In the lab, unstrained Ta2O5 (Amm2) shows a band gap of 4.0 eV (powder, diffuse reflectance). When the tantalum oxide Ta2O5 (space group Cmmm) (biaxial ε∥ = +2%, (001) plane) is calculated with rMGGAC, the computed smallest direct gap is 3.429 eV.
We ran HISS+SOC on HfTeH2 (space group R3m) and found that its computed band gap is 0.92 eV.